Calculated properties

With hybrid DFT (HSE06), we obtain for Cu3Be2B3S8 (space group #81) a V/N of 14.2 Å³/atom. Calculations on bismuth oxyselenide (space group #139) (-1.6% uniaxial strain along [100]) with DFT (r2SCAN) yield a V/N of 18.5 Å³/atom. Experimentally, unstrained Bi2O2Se (I4/mmm) has a volume of 18.49 Å³/atom (diffraction).